Reported measurements

Experiments find that B13P2 (R-3m, hexagonal axes, 45 atoms per cell) has a unit-cell volume of 367.5 Å³.

Experiment gives BaTiO3 (P4mm, Z = 1, powder XRD) a unit-cell volume of 64.6 Å³.

Experiments find that K3Sb5O14 (Pba2, 88 atoms per cell, diffraction) has a unit-cell volume of 1268 Å³.

Experiments find that GaNCr3 (cubic antiperovskite, Pm-3m, 5 atoms per cell) has a unit-cell volume of 58.37 Å³.

Experiment gives Ba2ScTaO6 (Fm-3m, 40 atoms per cell, X-ray powder diffraction) a unit-cell volume of 557.7 Å³.

Experiments find that NiSbS (pyrite-like, P213, 12 atoms per cell) has a unit-cell volume of 205.4 Å³.

Experiment gives CuAl2 (CuAl2 type (tI12), I4/mcm, Z = 4) a unit-cell volume of 179.1 Å³.

Experiments find that Nd3InN (Pm-3m, 5 atoms per cell, diffraction) has a unit-cell volume of 123.5 Å³.

Experiments find that C3H4ON2S (P-1, 22 atoms per cell, 123 K, diffraction) has a unit-cell volume of 232.4 Å³.

Experiments find that BaCuTe2O7 (Ama2, Z = 4, diffraction) has a unit-cell volume of 609.4 Å³.

Experiments find that TiO (rock-salt, Fm-3m, Z = 4, stoichiometric, about 15% of Ti and O sites vacant) has a unit-cell volume of 72.51 Å³.

Experiments find that UGeTe (I4/mmm, 12 atoms per cell) has a unit-cell volume of 296.7 Å³.

Experiments find that LaPtGe (tetragonal LaPtSi-type, ordered ternary variant of alpha-ThSi2, I41md, Z = 4, 300 K, powder XRD) has a unit-cell volume of 272.3 Å³.

Experiments find that MnSe (NaCl type, Fm-3m, Z = 4) has a unit-cell volume of 162.4 Å³.

Experiment gives Ru (hexagonal, P63/mmc, 2 atoms per cell) a unit-cell volume of 27.15 Å³.

Experiments find that NdFe12B6 (SrNi12B6 type, R-3m, hexagonal axes, Z = 3, 298 K, metastable, impurity phases present) has a unit-cell volume of 600.9 Å³.

Experiment gives Ta2CoO6 (P42/mnm, Z = 2, diffraction) a unit-cell volume of 205.7 Å³.

Experiment gives AsNCr3 (tetragonal antiperovskite, I4/mcm, Z = 4) a unit-cell volume of 231.7 Å³.

Experiment gives FeTi2O4 (spinel, Fd-3m, 56 atoms per cell) a unit-cell volume of 607.6 Å³.

Experiments find that KReO4 (I41/a, 24 atoms per cell, powder XRD) has a unit-cell volume of 408.7 Å³.

Experiments find that Ga2Te5 (tetragonal, I4/m, 14 atoms per cell) has a unit-cell volume of 428.8 Å³.

Experiment gives C10H9NO4 (P-1, Z = 2, 296 K, diffraction) a unit-cell volume of 479.2 Å³.

Experiments find that CrOOH (grimaldiite, R-3m, hexagonal axes, Z = 3) has a unit-cell volume of 103.3 Å³.

Experiment gives Pr2Zn3Ge6 (Cmcm, 44 atoms per cell, 293 K, diffraction) a unit-cell volume of 870.9 Å³.